FeNiB₂ (space group Pmc2₁, #26) by r2SCAN meta-GGA -> maximum on-site magnetic moment 1.89 Bohr magnetons, saturation magnetization 0.00 T, abs(P(EF)) 0.00 %, FM stabilisation energy against the most favourable competing order -44 meV per magnetic atom
DyV₈O₁₂ (space group I4₁/amd, #141) by r²SCAN+U (remark: 4f moments left out) -> maximum on-site magnetic moment 1.83 Bohr magnetons, saturation magnetization 0.00 T, FM stabilisation energy against the most favourable competing order -55 meV per magnetic atom
Mn₈FeGe₇N₁₆ (space group P4̄, #81) by r2SCAN meta-GGA -> maximum on-site magnetic moment 3.79 Bohr magnetons, saturation magnetization 0.13 T, abs(P(EF)) 100 %, FM stabilisation energy against the most favourable competing order -354 meV per magnetic atom
Y8Si (space group Pbcm) by r2SCAN meta-GGA -> maximum on-site magnetic moment 0.43 Bohr magnetons, saturation magnetization 0.18 T, abs(P(EF)) 10 %, FM stabilisation energy against the most favourable competing order 8 meV per magnetic atom
NiVTe₂ (space group Pmna, #53) by r2SCAN meta-GGA -> maximum on-site magnetic moment 1.77 Bohr magnetons, saturation magnetization 0.00 T, abs(P(EF)) 0.00 %, FM stabilisation energy against the most favourable competing order -47 meV per magnetic atom
Zr₂FeCo₃ (space group R3̄m, #166) by revTPSS -> maximum on-site magnetic moment 2.00 Bohr magnetons, saturation magnetization 0.45 T, abs(P(EF)) 30 %, FM stabilisation energy against the most favourable competing order 9 meV per magnetic atom
Cu₂ZnMn(AsO₄)₂ (space group P1, #1) by r²SCAN+U -> maximum on-site magnetic moment 4.06 Bohr magnetons, saturation magnetization 0.00 T, FM stabilisation energy against the most favourable competing order -1 meV per magnetic atom
FeAl (space group P4/mmm) by revTPSS -> maximum on-site magnetic moment 1.14 Bohr magnetons, saturation magnetization 0.00 T, abs(P(EF)) 0.00 %, FM stabilisation energy against the most favourable competing order -7 meV per magnetic atom [expt.: FeAl (Pm-3m): ordered moment = 0 μB (for Fe)]
Fe₃Sn₇ (space group Im3̄m, #229) by r2SCAN meta-GGA -> maximum on-site magnetic moment 2.57 Bohr magnetons, saturation magnetization 0.00 T, abs(P(EF)) 0.00 %, FM stabilisation energy against the most favourable competing order -30 meV per magnetic atom
Nb₂Fe₃Co (space group P6₃/mmc, #194) by r2SCAN meta-GGA -> maximum on-site magnetic moment 2.62 Bohr magnetons, saturation magnetization 1.27 T, abs(P(EF)) 18 %, FM stabilisation energy against the most favourable competing order 4 meV per magnetic atom
V₄O₇ (space group P1̄, #2) by r²SCAN+U -> maximum on-site magnetic moment 1.43 Bohr magnetons, saturation magnetization 0.626 T, FM stabilisation energy against the most favourable competing order 7 meV per magnetic atom
KZr3O2N2 (space group P-3m1) by r2SCAN meta-GGA (remark: the magnetic order is undecided) -> maximum on-site magnetic moment 0.14 Bohr magnetons, saturation magnetization 0.08 T, abs(P(EF)) 72 %
TmCo₂Ga₃ (space group Cmcm, #63) by r2SCAN meta-GGA (remark: 4f moments left out) -> maximum on-site magnetic moment 0.81 Bohr magnetons, saturation magnetization 0.00 T, abs(P(EF)) 0.00 %, FM stabilisation energy against the most favourable competing order -11 meV per magnetic atom
NiPdO₂ (space group R3̄m, #166) by r2SCAN meta-GGA (remark: the magnetic order is undecided) -> maximum on-site magnetic moment 1.03 Bohr magnetons, saturation magnetization 0.28 T, abs(P(EF)) 74 %, FM stabilisation energy against the most favourable competing order 2 meV per magnetic atom
Mn₄Ni₁₅Ga (space group P4/mmm, #123) by r2SCAN meta-GGA -> maximum on-site magnetic moment 3.54 Bohr magnetons, saturation magnetization 1.21 T, abs(P(EF)) 35 %, FM stabilisation energy against the most favourable competing order 6 meV per magnetic atom
V₃In₂Sn₅ (space group Pmc2₁, #26) by r2SCAN meta-GGA -> maximum on-site magnetic moment 2.17 Bohr magnetons, saturation magnetization 0.00 T, abs(P(EF)) 0.00 %
full-Heusler Co₂FeAl by GGA-PBEsol -> maximum on-site magnetic moment 2.70 Bohr magnetons, saturation magnetization 1.29 T, abs(P(EF)) 63 %, FM stabilisation energy against the most favourable competing order 139 meV per magnetic atom [expt.: saturation magnetisation = 1.23 T (bulk); CoFe0.5Al0.5 (Pm-3m): ordered moment = 2.68 μB (film, 10 nm, for Fe, 300 K, XMCD sum rules)]
Y₁₆FeW₇O₄₈ (space group P1, #1) by r²SCAN0 (remark: the magnetic order is undecided) -> maximum on-site magnetic moment 2.62 Bohr magnetons, saturation magnetization 0.05 T
Ca₂MnO₄ (space group I4/mmm, #139) by r2SCAN meta-GGA -> maximum on-site magnetic moment 2.36 Bohr magnetons, saturation magnetization 0.00 T, FM stabilisation energy against the most favourable competing order -87 meV per magnetic atom [expt.: ordered moment = 2 μB (tetragonal, for Mn, 4.2 K)]
Ni30OsSi9 (space group I4/m) by r2SCAN meta-GGA (remark: the magnetic order is undecided) -> maximum on-site magnetic moment 0.87 Bohr magnetons, saturation magnetization 0.09 T, abs(P(EF)) 10 %
TiFeIrSi (space group F-43m) by r2SCAN meta-GGA -> maximum on-site magnetic moment 1.81 Bohr magnetons, saturation magnetization 0.00 T, abs(P(EF)) 0.00 %, FM stabilisation energy against the most favourable competing order -92 meV per magnetic atom
double perovskite Sr₂DyRuO₆ by r²SCAN+rVV10 (remark: 4f moments left out) -> maximum on-site magnetic moment 1.60 Bohr magnetons, saturation magnetization 0.00 T, FM stabilisation energy against the most favourable competing order -38 meV per magnetic atom [expt.: ordered moment = 4.92 μB (for Dy, give or take 0.1, at a low temperature, by neutron diffraction, on a powder)]
Fe₆Pd (space group I4/mmm, #139) by r2SCAN meta-GGA -> maximum on-site magnetic moment 3.14 Bohr magnetons, saturation magnetization 2.30 T, abs(P(EF)) 54 %, FM stabilisation energy against the most favourable competing order 5 meV per magnetic atom
MgTiON (space group P4/mmm, #123) by r2SCAN meta-GGA -> maximum on-site magnetic moment 0.30 Bohr magnetons, saturation magnetization 0.00 T, abs(P(EF)) 0.00 %, FM stabilisation energy against the most favourable competing order -8 meV per magnetic atom